First-principles data

- marcasite-type ruthenium diantimonide: PET-OMAD-S (machine-learned potential) volume 21.0 Å^3/atom [experimental value: volume = 21.05 Å³/atom (diffraction)]
- ordered RuGa0.2Al0.8 [P4/mmm, No. 123]: r2SCAN meta-GGA volume 13.3 Å^3/atom
- Ba4Mg2CuAuSn4 [Imm2]: HSE12s volume 33.5 Å^3/atom
- Hf2 Pd9 Pt3 Sc2 [I4/mmm, No. 139]: PET-OMat-S (machine-learned potential) volume 16.1 Å^3/atom